PBEsol on HSE06 bands + SOC run on cubic BAs in F-43m, +1% biaxial strain in the (001) plane finished: electron mobility averaged over all directions at room temperature = 2015 cm²/(V s), electron mobility at room temperature averaged over directions in the strained plane = 2799 cm²/(V s), μe,⊥(300 K) along the strain-plane normal = 446.9 cm²/(V s), Tr(μh)/3 at room temperature = 4969 cm²/(V s), average μh in the strain plane at room temperature = 5145 cm²/(V s), hole mobility perpendicular to the strained plane at room temperature = 4618 cm²/(V s)
PBEsol on HSE06 bands + SOC run on rhombohedral AlBAs2 in R3m finished: electron mobility averaged over all directions at room temperature = 388.5 cm²/(V s), in-plane (basal) electron mobility at room temperature = 355.8 cm²/(V s), 300 K electron mobility along the crystallographic c-axis = 454.0 cm²/(V s), electron mobility at room temperature averaged over directions in the strained plane = 355.8 cm²/(V s), μe,⊥(300 K) along the strain-plane normal = 454.0 cm²/(V s), Tr(μh)/3 at room temperature = 632.4 cm²/(V s)
PBEsol on HSE06 bands + SOC run on rhombohedral ordered In0.5Ga0.5N in R-3m, +1% uniaxial strain parallel to [0001] finished: electron mobility averaged over all directions at room temperature = 580.4 cm²/(V s), electron mobility along the stress direction at room temperature = 602.4 cm²/(V s), average μe perpendicular to the stress direction at room temperature = 569.3 cm²/(V s), Tr(μh)/3 at room temperature = 64.54 cm²/(V s), μh along the stress axis at room temperature = 77.37 cm²/(V s), mean hole mobility transverse to the applied stress at room temperature = 58.12 cm²/(V s)
PBEsol on HSE06 bands + SOC run on zinc-blende AlAs in F-43m finished: electron mobility averaged over all directions at room temperature = 464.1 cm²/(V s), electron mobility at room temperature averaged over directions in the strained plane = 464.1 cm²/(V s), μe,⊥(300 K) along the strain-plane normal = 464.1 cm²/(V s), Tr(μh)/3 at room temperature = 191.6 cm²/(V s), average μh in the strain plane at room temperature = 191.6 cm²/(V s), hole mobility perpendicular to the strained plane at room temperature = 191.6 cm²/(V s) [measured: electron mobility = 294 cm²/(V s) (zincblende, 300 K, drift mobility), hole mobility = 105 cm²/(V s) (300 K, Hall mobility, relatively pure samples)]
PBEsol on HSE06 bands + SOC run on rock-salt magnesium sulfide, +2% uniaxial strain parallel to [001] finished: electron mobility averaged over all directions at room temperature = 128.0 cm²/(V s), electron mobility along the stress direction at room temperature = 134.3 cm²/(V s), average μe perpendicular to the stress direction at room temperature = 124.8 cm²/(V s)
PBEsol on HSE06 bands + SOC run on tetragonal yttrium gallium nitride YGaN2 in P-4m2, (001) biaxial strain, ε = -2% (remark: doubtful) finished: electron mobility averaged over all directions at room temperature = 383.5 cm²/(V s), electron mobility at room temperature averaged over directions in the strained plane = 361.4 cm²/(V s), μe,⊥(300 K) along the strain-plane normal = 427.5 cm²/(V s), Tr(μh)/3 at room temperature = 37.88 cm²/(V s), average μh in the strain plane at room temperature = 25.67 cm²/(V s), hole mobility perpendicular to the strained plane at room temperature = 62.31 cm²/(V s)
PBEsol on HSE06 bands + SOC run on trigonal ordered Ga0.5Al0.5P in P3m1, (0001) biaxial strain, ε = -2% finished: electron mobility averaged over all directions at room temperature = 453.7 cm²/(V s), electron mobility at room temperature averaged over directions in the strained plane = 410.1 cm²/(V s), μe,⊥(300 K) along the strain-plane normal = 540.7 cm²/(V s), Tr(μh)/3 at room temperature = 201.2 cm²/(V s), average μh in the strain plane at room temperature = 239.1 cm²/(V s), hole mobility perpendicular to the strained plane at room temperature = 125.4 cm²/(V s)
PBEsol on HSE06 bands + SOC run on zinc selenide finished: electron mobility averaged over all directions at room temperature = 799.6 cm²/(V s), Tr(μh)/3 at room temperature = 77.18 cm²/(V s) [measured: electron mobility = 540 cm²/(V s) (sphalerite, 298 K), hole mobility = 50 cm²/(V s) (295 K, drift mobility, time of flight)]
PBEsol on HSE06 bands + SOC run on gallium arsenide, -1% uniaxial strain parallel to [110] finished: electron mobility averaged over all directions at room temperature = 9045 cm²/(V s), electron mobility along the stress direction at room temperature = 9049 cm²/(V s), average μe perpendicular to the stress direction at room temperature = 9043 cm²/(V s), Tr(μh)/3 at room temperature = 583.5 cm²/(V s), μh along the stress axis at room temperature = 1060 cm²/(V s), mean hole mobility transverse to the applied stress at room temperature = 345.5 cm²/(V s) [measured: unstrained GaAs (F-43m): hole mobility = 400 cm²/(V s) (300 K, handbook's upper value for pure samples); unstrained GaAs (zinc blende, F-43m): electron mobility = 0.85 m²/(V s) (298 K)]
PBEsol on HSE06 bands + SOC run on antifluorite lithium selenide in Fm-3m, at p = 3 GPa finished: electron mobility averaged over all directions at room temperature = 170.0 cm²/(V s), Tr(μh)/3 at room temperature = 42.65 cm²/(V s)
PBEsol on HSE06 bands + SOC run on rhombohedral zinc germanium nitride in R-3m (remark: doubtful) finished: electron mobility averaged over all directions at room temperature = 217.7 cm²/(V s), in-plane (basal) electron mobility at room temperature = 232.5 cm²/(V s), 300 K electron mobility along the crystallographic c-axis = 188.3 cm²/(V s), electron mobility at room temperature averaged over directions in the strained plane = 232.5 cm²/(V s), μe,⊥(300 K) along the strain-plane normal = 188.3 cm²/(V s), Tr(μh)/3 at room temperature = 65.32 cm²/(V s) [measured: ZnGeN2 (phase not stated): electron mobility = 17 cm²/(V s) (298 K, Hall mobility, highest among MOCVD films on sapphire, unintentional n-type 2e18-2e19 cm-3)]
PBEsol on HSE06 bands + SOC run on hexagonal boron nitride in P-6m2 finished: electron mobility averaged over all directions at room temperature = 35.15 cm²/(V s), in-plane (basal) electron mobility at room temperature = 50.66 cm²/(V s), 300 K electron mobility along the crystallographic c-axis = 4.140 cm²/(V s), Tr(μh)/3 at room temperature = 91.55 cm²/(V s), mobility of holes parallel to the basal plane at room temperature = 133.0 cm²/(V s), out-of-plane (c-axis) hole mobility at room temperature = 8.613 cm²/(V s) [measured: BN (F-43m): electron mobility = 825 cm²/(V s) (295 K, Hall mobility, Hall effect); BN (cubic, F-43m): electron mobility = 200 cm²/(V s) (300 K), hole mobility = 500 cm²/(V s) (300 K), hole mobility = 500 cm²/(V s) (5e+18 carriers per cm³, Hall mobility, p-type); BN (zincblende, F-43m): electron mobility = 200 cm²/(V s) (n-type, highest achieved, donor density 6e16 cm-3)]
PBEsol on HSE06 bands + SOC run on B3 aluminum phosphide, (001) biaxial strain, ε = -3% finished: electron mobility averaged over all directions at room temperature = 605.8 cm²/(V s), electron mobility at room temperature averaged over directions in the strained plane = 529.9 cm²/(V s), μe,⊥(300 K) along the strain-plane normal = 757.6 cm²/(V s), Tr(μh)/3 at room temperature = 163.0 cm²/(V s), average μh in the strain plane at room temperature = 173.5 cm²/(V s), hole mobility perpendicular to the strained plane at room temperature = 142.1 cm²/(V s) [measured: unstrained AlP (zincblende, F-43m): electron mobility = 80 cm²/(V s) (300 K, high-purity)]
PBEsol on HSE06 bands + SOC run on rhombohedral ordered Mg0.5Zn0.5O in R-3m finished: electron mobility averaged over all directions at room temperature = 234.2 cm²/(V s), in-plane (basal) electron mobility at room temperature = 222.5 cm²/(V s), 300 K electron mobility along the crystallographic c-axis = 257.6 cm²/(V s), electron mobility along the stress direction at room temperature = 222.5 cm²/(V s), average μe perpendicular to the stress direction at room temperature = 240.1 cm²/(V s)
PBEsol on HSE06 bands + SOC run on trigonal scandium aluminum nitride ScAl2N3 in P3m1, +3% uniaxial strain parallel to [0001] finished: electron mobility averaged over all directions at room temperature = 35.59 cm²/(V s), electron mobility along the stress direction at room temperature = 54.36 cm²/(V s), average μe perpendicular to the stress direction at room temperature = 26.21 cm²/(V s), Tr(μh)/3 at room temperature = 12.57 cm²/(V s), μh along the stress axis at room temperature = 2.966 cm²/(V s), mean hole mobility transverse to the applied stress at room temperature = 17.37 cm²/(V s)
PBEsol on HSE06 bands + SOC run on GeSiC2 in R3m, -1.2% biaxial strain in the (11-20) plane (remark: doubtful) finished: electron mobility averaged over all directions at room temperature = 818.4 cm²/(V s), electron mobility at room temperature averaged over directions in the strained plane = 847.4 cm²/(V s), μe,⊥(300 K) along the strain-plane normal = 760.6 cm²/(V s), Tr(μh)/3 at room temperature = 469.8 cm²/(V s), average μh in the strain plane at room temperature = 528.1 cm²/(V s), hole mobility perpendicular to the strained plane at room temperature = 353.2 cm²/(V s)
PBEsol on HSE06 bands + SOC run on trigonal SrGaGeH in P3m1 finished: electron mobility averaged over all directions at room temperature = 219.2 cm²/(V s), in-plane (basal) electron mobility at room temperature = 293.6 cm²/(V s), 300 K electron mobility along the crystallographic c-axis = 70.41 cm²/(V s), electron mobility at room temperature averaged over directions in the strained plane = 293.6 cm²/(V s), μe,⊥(300 K) along the strain-plane normal = 70.41 cm²/(V s), Tr(μh)/3 at room temperature = 357.7 cm²/(V s)
PBEsol on HSE06 bands + SOC run on cubic antiperovskite Ca3NSb, +0.8% uniaxial strain parallel to [001] finished: electron mobility averaged over all directions at room temperature = 188.0 cm²/(V s), electron mobility along the stress direction at room temperature = 264.2 cm²/(V s), average μe perpendicular to the stress direction at room temperature = 149.9 cm²/(V s), Tr(μh)/3 at room temperature = 266.6 cm²/(V s), μh along the stress axis at room temperature = 228.9 cm²/(V s), mean hole mobility transverse to the applied stress at room temperature = 285.4 cm²/(V s)
PBEsol on HSE06 bands + SOC run on zinc oxide, (0001) biaxial strain, ε = -2.25% finished: electron mobility averaged over all directions at room temperature = 308.8 cm²/(V s), electron mobility at room temperature averaged over directions in the strained plane = 316.6 cm²/(V s), μe,⊥(300 K) along the strain-plane normal = 293.3 cm²/(V s) [measured: unstrained ZnO (wurtzite, P63mc): electron mobility = 200 cm²/(V s) (bulk)]
PBEsol on HSE06 bands + SOC run on cubic cadmium sulfide in F-43m finished: electron mobility averaged over all directions at room temperature = 384.0 cm²/(V s), Tr(μh)/3 at room temperature = 29.59 cm²/(V s) [measured: electron mobility = 20 cm²/(V s) (sphalerite); CdS (wurtzite, P63mc): hole mobility = 50 cm²/(V s) (300 K)]
PBEsol on HSE06 bands + SOC run on NaCl-type calcium sulfide finished: electron mobility averaged over all directions at room temperature = 80.10 cm²/(V s)
PBEsol on HSE06 bands + SOC run on zinc-blende cadmium selenide in F-43m, (001) biaxial strain, ε = +0.8% finished: electron mobility averaged over all directions at room temperature = 752.2 cm²/(V s), electron mobility at room temperature averaged over directions in the strained plane = 752.1 cm²/(V s), μe,⊥(300 K) along the strain-plane normal = 752.3 cm²/(V s), Tr(μh)/3 at room temperature = 52.38 cm²/(V s), average μh in the strain plane at room temperature = 48.07 cm²/(V s), hole mobility perpendicular to the strained plane at room temperature = 60.99 cm²/(V s) [measured: unstrained CdSe (zincblende, F-43m): hole mobility = 10 cm²/(V s) (intrinsic); unstrained CdSe (β, F-43m): electron mobility = 500 cm²/(V s) (single crystal, 300 K, largest measured, nearly pure)]
PBEsol on HSE06 bands + SOC run on trigonal ordered Sc0.5Ga0.5N in P3m1, (0001) biaxial strain, ε = +1% finished: electron mobility averaged over all directions at room temperature = 622.7 cm²/(V s), electron mobility at room temperature averaged over directions in the strained plane = 778.4 cm²/(V s), μe,⊥(300 K) along the strain-plane normal = 311.4 cm²/(V s)
PBEsol on HSE06 bands + SOC run on BaAlSiH in P3m1, -0.8% uniaxial strain along [0001] finished: electron mobility averaged over all directions at room temperature = 129.6 cm²/(V s), electron mobility along the stress direction at room temperature = 48.37 cm²/(V s), average μe perpendicular to the stress direction at room temperature = 170.2 cm²/(V s), Tr(μh)/3 at room temperature = 109.6 cm²/(V s), μh along the stress axis at room temperature = 71.27 cm²/(V s), mean hole mobility transverse to the applied stress at room temperature = 128.7 cm²/(V s)
PBEsol on HSE06 bands + SOC run on gallium phosphide, (001) biaxial strain, ε = +1.5% finished: electron mobility averaged over all directions at room temperature = 465.6 cm²/(V s), electron mobility at room temperature averaged over directions in the strained plane = 619.8 cm²/(V s), μe,⊥(300 K) along the strain-plane normal = 157.2 cm²/(V s), Tr(μh)/3 at room temperature = 470.0 cm²/(V s), average μh in the strain plane at room temperature = 394.9 cm²/(V s), hole mobility perpendicular to the strained plane at room temperature = 620.2 cm²/(V s) [measured: unstrained GaP (F-43m): electron mobility = 190 cm²/(V s) (293 K), hole mobility = 150 cm²/(V s) (300 K, handbook's upper value for pure samples)]
PBEsol on HSE06 bands + SOC run on zinc telluride, (110) biaxial strain, ε = -1% finished: electron mobility averaged over all directions at room temperature = 1469 cm²/(V s), electron mobility at room temperature averaged over directions in the strained plane = 1451 cm²/(V s), μe,⊥(300 K) along the strain-plane normal = 1506 cm²/(V s), Tr(μh)/3 at room temperature = 239.2 cm²/(V s), average μh in the strain plane at room temperature = 291.0 cm²/(V s), hole mobility perpendicular to the strained plane at room temperature = 135.6 cm²/(V s) [measured: unstrained ZnTe (F-43m): electron mobility = 0.033 m²/(V s) (298 K), hole mobility = 100 cm²/(V s) (298 K)]
PBEsol on HSE06 bands + SOC run on zinc-blende SiGe in F-43m, +0.5% biaxial strain in the (001) plane finished: electron mobility averaged over all directions at room temperature = 1358 cm²/(V s), electron mobility at room temperature averaged over directions in the strained plane = 1875 cm²/(V s), μe,⊥(300 K) along the strain-plane normal = 324.7 cm²/(V s), Tr(μh)/3 at room temperature = 2110 cm²/(V s), average μh in the strain plane at room temperature = 1962 cm²/(V s), hole mobility perpendicular to the strained plane at room temperature = 2407 cm²/(V s)
PBEsol on HSE06 bands + SOC run on gallium antimonide, at p = 0.5 GPa finished: electron mobility averaged over all directions at room temperature = 18960 cm²/(V s), Tr(μh)/3 at room temperature = 978.5 cm²/(V s) [measured: GaSb (F-43m) at ambient pressure: electron mobility = 5000 cm²/(V s) (295 K), hole mobility = 1000 cm²/(V s) (300 K, handbook's upper value for pure samples)]
PBEsol on HSE06 bands + SOC run on 2H-tin disulfide, (0001) biaxial strain, ε = +0.5% finished: electron mobility averaged over all directions at room temperature = 73.92 cm²/(V s), electron mobility at room temperature averaged over directions in the strained plane = 77.73 cm²/(V s), μe,⊥(300 K) along the strain-plane normal = 66.29 cm²/(V s), Tr(μh)/3 at room temperature = 19.64 cm²/(V s), average μh in the strain plane at room temperature = 6.038 cm²/(V s), hole mobility perpendicular to the strained plane at room temperature = 46.85 cm²/(V s) [measured: unstrained SnS2 (P-3m1): electron mobility = 50 cm²/(V s) (single crystal)]
PBEsol on HSE06 bands + SOC run on sphalerite (zinc sulfide) finished: electron mobility averaged over all directions at room temperature = 458.5 cm²/(V s), Tr(μh)/3 at room temperature = 47.53 cm²/(V s) [measured: electron mobility = 165 cm²/(V s) (cubic, -43m, 300 K, undoped), hole mobility = 0.001 m²/(V s), or 10 cm²/(V s) (cubic, 298 K)]
PBEsol on HSE06 bands + SOC run on tetragonal ordered AlP0.5As0.5 in P-4m2, (001) biaxial strain, ε = +1% finished: electron mobility averaged over all directions at room temperature = 624.7 cm²/(V s), electron mobility at room temperature averaged over directions in the strained plane = 516.7 cm²/(V s), μe,⊥(300 K) along the strain-plane normal = 840.7 cm²/(V s), Tr(μh)/3 at room temperature = 153.0 cm²/(V s)
PBEsol on HSE06 bands + SOC run on tetragonal GaBP2 in P-4m2, (001) biaxial strain, ε = -0.5% finished: electron mobility averaged over all directions at room temperature = 1216 cm²/(V s), μe,⊥(300 K) along the strain-plane normal = 1834 cm²/(V s), Tr(μh)/3 at room temperature = 644.0 cm²/(V s), average μh in the strain plane at room temperature = 596.3 cm²/(V s)